First-principles data

* Si0.28125Ge0.65625Sn0.0625/Si0.5625Ge0.4375 heterojunction on a (001) Ge substrate: HSE06 with spin–orbit coupling conduction band offset E_c(Si0.5625Ge0.4375) − E_c(Si0.28125Ge0.65625Sn0.0625) -0.371 eV, valence band offset E_v(Si0.28125Ge0.65625Sn0.0625) − E_v(Si0.5625Ge0.4375) 0.176 eV, calculated bandgap of Si0.28125Ge0.65625Sn0.0625 0.835 eV, calculated bandgap of Si0.5625Ge0.4375 0.640 eV
* Hf2PdZn3 (P6/mmm, hexagonal): r2SCAN meta-GGA imaginary part of the interband dielectric function at 0.5 eV 66, imaginary part of the interband dielectric function at 0.75 eV 46, imaginary part of the interband dielectric function at 1 eV 27, imaginary part of the interband dielectric function at 1.25 eV 23, imaginary part of the interband dielectric function at 1.5 eV 24, imaginary part of the interband dielectric function at 2 eV 17
* C12H12O4 (P21): r2SCAN+rVV10 mean C Bader volume 9.0 Å³, mean H Bader volume 5.0 Å³, mean O Bader volume 16.0 Å³
* pyrite-type PtBi2 (Pa-3, cubic), dilute Mn impurity: r2SCAN+rVV10 (remark: it replaces Pt) enthalpy of dissolution per solute atom at saturation 1.10 eV, volume change 3.0 Å³ per solute atom, solute magnetic moment 3.8 μ_B
* beta-cristobalite SiO2 (I-42d), +3% shear strain between [110] and [001]: HSE06 hybrid DFT calculated lowest direct band-gap energy E_dir 7.551 eV, E_strain 1.158 meV per atom, shear stress 0.847 GPa; vs experiment: unstrained SiO2 (P42/mnm): optical gap 8.75 eV (single crystal, 290 K, optical absorption threshold)
* Ba2Fe2OS2F2 (I4/mmm, tetragonal): HSE06 hybrid DFT calculated bandgap 3.18 eV
* Ba4CaTa3O12 (Im-3m, cubic): r2SCAN meta-GGA distance between the nearest tantalum and oxygen atoms 1.93 Å, distance between the nearest calcium and oxygen atoms 2.23 Å, distance between the nearest barium and oxygen atoms 2.94 Å
* PbTa4O11 (R32, rhombohedral): r2SCAN meta-GGA distance to the convex hull 0.0 meV per atom, cohesive energy 7.03 eV atom⁻¹, mass density 8.84 g/cc, heat of formation with spin-orbit effects included -2.889 eV atom⁻¹
* MgRh2In (P4/mmm, tetragonal): r2SCAN meta-GGA distance between the nearest magnesium and rhodium atoms 2.73 Å, distance between the nearest rhodium and indium atoms 2.73 Å
* TiFePd4 (Cmmm, orthorhombic): r2SCAN meta-GGA shear modulus G 64.0 GPa, E 171 GPa, Poisson's ratio ν 0.33, mass density 10.1 g/cc, bulk modulus under hydrostatic loading 172 GPa, Ranganathan–Ostoja-Starzewski anisotropy index 0.70
* Ba6BiSe4 (Cmcm): r2SCAN+rVV10 C11 60.8 GPa, C12 25.2 GPa, C13 18.5 GPa, C22 46.7 GPa, C23 22.6 GPa, C33 53.4 GPa
* schafarzikite-type NiSb2O4: r2SCAN+U mean Ni Bader volume 8.7 Å³, mean Sb Bader volume 22.0 Å³, mean O Bader volume 13.3 Å³
* TbAgSe2 (I4_1md, tetragonal), n-type carriers: r2SCAN with spin–orbit coupling (remark: The undoped crystal's own electrons and holes change the coefficient by 10 μV/K or more up to 10¹⁸ per cm³ at 900 K, and the second set's often at heavier doping and lower temperature too. Those values hang on the gap, and on giving electrons and holes the same relaxation time. r2SCAN usually makes a gap too narrow. In the DFT code and without spin-orbit coupling, HSE06 gives these bands a gap of 1.43 eV) Seebeck coefficient at room temperature and a carrier concentration of 1e+18 cm⁻³ -303 uV/K, Seebeck coefficient at room temperature and a carrier concentration of 1e+19 cm⁻³ -128 uV/K, Seebeck coefficient at room temperature and a carrier concentration of 1e+20 cm⁻³ -43 uV/K, Seebeck coefficient at room temperature and a carrier concentration of 1e+21 cm⁻³ -56 uV/K
* Ra2NCl (R-3m, rhombohedral): r2SCAN+rVV10 C11 62.6 GPa, C12 27.0 GPa, C13 31.0 GPa, C33 80.2 GPa, C44 22.7 GPa, C14 9.4 GPa
* C16H6O10Ti2 (I4122): r2SCAN+rVV10 bulk modulus under hydrostatic loading 38.3 GPa
* Ag2PTeSe4 (P1, triclinic): r2SCAN+rVV10 imaginary part of the interband dielectric function at 3 eV 8.8, imaginary part of the interband dielectric function at 5 eV 7.2